Calculated properties

W2MoS3Se3 [Cm], two-dimensional crystal, 1L
functional: LDA
cleavage energy: 0.33 J/m²

NaLi3I4 [Pmn2_1]
functional: r2SCAN
volume: 35.5 Å³ per atom

Sr4IrPt3P4 [R3]
functional: r2SCAN
resistivity at 300 K of a square wire 8 nm wide in r2SCAN: 288.5 μΩ cm

BaFeON [P2_1]
functional: PBE
density: 5.06 g/cm³
energy above competing phases: 170 meV/atom
cohesive energy: 4.95 eV/atom

BaIr2P2 [I4/mmm], compare: structure
functional: BEEF-vdW
formation energy in BEEF-vdW: -0.848 eV per atom
spread of the formation energy over BEEF-vdW's ensemble: 0.067 eV per atom
spread of the energy above the lower structure in its try's report: 25 meV per atom
share of the ensemble in which it lies below the lower structure in its try's report: 27 %

ThMn2CoGe [I4mm]
functional: r2SCAN
volume: 18.0 Å³ per atom

Tl2FeAlO4 [I-4]
functional: r2SCAN+U
density: 7.24 g/cm³

Th3AlN [Cmcm]
functional: r2SCAN
energy of formation: -0.75 eV per atom

BaSr2Ti3O9 [P-3m1]
functional: PBEsol
mean electronic relative permittivity: 6.505
long-wavelength refractive index (mean over directions): 2.550
birefringence (extraordinary less ordinary index): -0.004

InAl5N6 [Cm], +1.2% biaxial strain in the (100) plane
functional: r2SCAN
energy relative to the unstrained cell: 3.521 meV/atom
mean in-plane stress, positive in tension: 4.348 GPa

cubic Laves phase SrIr2
functional: LDA
density of states within about 0.2 eV of the Fermi level: 0.981 states/eV per atom

AlB2-type TiB2 [P6/mmm], at 1.5 GPa
functional: r2SCAN
volume: 8.5 Å³ per atom
experimental value: TiB2 (P6/mmm) at ambient pressure: volume = 8.55 Å³/atom (diffraction)

LuOAt [C2/m]
functional: r2SCAN+D4
static permittivity: 11.7

LaAgO2 [P2_1/c]
functional: r2SCAN
mean electron mass: 0.79 electron masses

Li4TiO4 [Cmcm]
functional: a learned potential, quasi-harmonic to first order, on a structure that the potential relaxed and DFT didn't
mean linear thermal expansion at 300 K by a learned potential: 15.1 10⁻⁶/K
mean Grüneisen parameter at 300 K by a learned potential: 1.23
thermal pressure coefficient at 300 K by a learned potential: 3.66 MPa/K
thermal expansion along a at 300 K by a learned potential: 10.7 10⁻⁶/K
thermal expansion along b at 300 K by a learned potential: 26.5 10⁻⁶/K
thermal expansion along c at 300 K by a learned potential: 8.2 10⁻⁶/K

ZrPt2P2 [P-3m1]
functional: r2SCAN
net moment: 0.00 μB per atom

LiLu2S4 [Fd-3m]
functional: r2SCAN
energy of formation: -1.86 eV per atom

fcc Zr
functional: PBEsol
volume: 22.3 Å³ per atom
experimental value: Zr (Im-3m): volume = 23.72 Å³/atom (diffraction)

La2GeBr2 [R-3m]
functional: BLYP+D3
calculated band gap: 0.47 eV

In2GaSb3 [Pm]
functional: PBE
bulk modulus: 39 GPa

Au3HgBi2 [R-3m]
functional: r2SCAN
density: 14.99 g/cm³
cohesive energy: 2.47 eV/atom
states at Fermi level: 0.338 per eV per atom

ScCo3B2 [P6/mmm]
functional: r2SCAN
shear modulus: 144 GPa
Young's modulus: 358 GPa

CdInGaTe4 [I-4]
functional: LDA
hole mass (harmonic mean over directions): 0.156 m_e
shear modulus (Hill average): 18.79 GPa
Young's modulus (Hill average): 47.88 GPa
elastic constant C11: 51.42 GPa
elastic constant C12: 28.96 GPa
elastic constant C13: 26.91 GPa

BaPtGe2 [Cmcm]
functional: isotropic Eliashberg theory in PBEsol
superconducting temperature by isotropic Eliashberg theory: 2.1 K